DFT results

compound	space group	case	functional	remark	result	measured
CdI2-type vanadium diiodide	P-3m1	-	r2SCAN+U+rVV10	-	Curie–Weiss θ 8.8 K	Curie-Weiss temperature -143 K
BiTeF	P63mc	-	r2SCAN	-	minimum optical phonon frequency ω$_{min}$ at the Γ point (imaginary modes negative) 10.21 cm^-1; direction-averaged optical dielectric constant 8.085; mean long-wavelength refractive index 2.843	-
Ca$_3$OSi	Imma	N$_\text{Si}$ defect	r2SCAN with HSE06 band edges	-	no. of unpaired e⁻ (charge +1) 0.00; no. of unpaired e⁻ (charge 0) 1	-
Ca6Si2O	Fm-3m	electrons	r2SCAN + spin-orbit coupling	The undoped crystal's own electrons and holes change the coefficient by 10 μV/K or more up to 10¹⁸ per cm³ at 600 K and up to 10¹⁹ at 900 K, and the second set's often at heavier doping and lower temperature too. Those values hang on the gap, and on giving electrons and holes the same relaxation time. r2SCAN usually makes a gap too narrow. HSE06 gives these bands a gap of 0.73 eV	max. power factor/τ (Seebeck magnitude ≥ 100 μV/K, T = 600 K) 12 ×10¹⁰ W/(m K² s); max. power factor/τ (Seebeck magnitude ≥ 100 μV/K, T = 900 K) 22 ×10¹⁰ W/(m K² s)	-
BrCl$_4$FePb	P-1	-	r2SCAN+U+rVV10	-	hole mass along an axis tilted 26° from [11−1] 2.0 m₀; hole mass along an axis tilted 11° from [111] 4.2 m₀; hole mass along an axis tilted 4° from [1−10] 6.8 m₀	-
SrO(100) deposited on SiO$_2$(001) [P4$_1$2$_1$2]	-	-	r2SCAN+rVV10	-	shortest distance across the interface 1.69 angstrom; interface dipole -4.65 eV	-
Sc3Hf3Pd2Al4	F-43m	-	r2SCAN	-	magnetization M 0.32 μB/atom	-
Ba2AuCu	R3m	-1.2% uniaxial strain along [1-100]	PBEsol	-	minimum optical phonon frequency ω$_{min}$ at the Γ point (imaginary modes negative) 47.60 cm^-1	-
KLaSiS4	P21	-	r2SCAN+rVV10	-	lattice vibrational free energy at 50 K 40 meV/atom; lattice vibrational free energy at 100 K 36 meV/atom; lattice vibrational free energy at 200 K 19 meV/atom; lattice vibrational free energy at 298 K -9 meV/atom; lattice vibrational free energy at 600 K -134 meV/atom; lattice vibrational free energy at 1000 K -359 meV/atom	-
cadmium phosphorus triselenide	R-3	-	r2SCAN+rVV10	-	average on-site force constant of Cd 60 N/m; average on-site force constant of P 287 N/m; average on-site force constant of Se 121 N/m	-
Ir$_2$Mg$_3$Y$_3$Zn	P-62m	-	r2SCAN	-	ρλ along the worst axis 31.9 ×10⁻¹⁶ Ω m²	-
N$_4$Sr$_4$Th	C2/m	-	r2SCAN	-	average volume per atom 21.4 Å³/atom	-
SbSc$_4$Te$_3$	I4/mmm	(1 0 0) surface plane, d$_{slab}$ = 5.8 Å	HISS	doubtful: it includes the strain energy of another functional's geometry	surface energy per unit area 0.31 J m⁻²	-
Ba5Gd8Zn4O21	I4/m	-	r2SCAN	-	heat of formation -3.08 eV/atom	-
ordered Mg$_{0.5}$Hg$_{0.5}$Te	P-4m2	holes	HSE06 + spin-orbit coupling	-	Seebeck coefficient at 300 K and a carrier concentration of 1e+18 cm⁻³ 467 μV/K; Seebeck coefficient at 300 K and a carrier concentration of 1e+19 cm⁻³ 280 μV/K; Seebeck coefficient at 300 K and a carrier concentration of 1e+20 cm⁻³ 121 μV/K; Seebeck coefficient at 300 K and a carrier concentration of 1e+21 cm⁻³ 35 μV/K	-
Bi$_2$O$_7$Sr$_2$	Imma	-	HSE06	-	calculated direct gap E$_g$^dir 1.86 eV	-